{"formula": "perovskite ZrBaS₃", "xc": "HSE", "theoretical min. direct gap [eV]": 1.79, "experimental value": "band gap 1.96 eV (orthorhombic perovskite, single crystal, 80 K, photoluminescence)"}
{"formula": "UFeBa₃Se₆", "sg": "R-3c", "xc": "HSE", "theoretical min. direct gap [eV]": 1.90}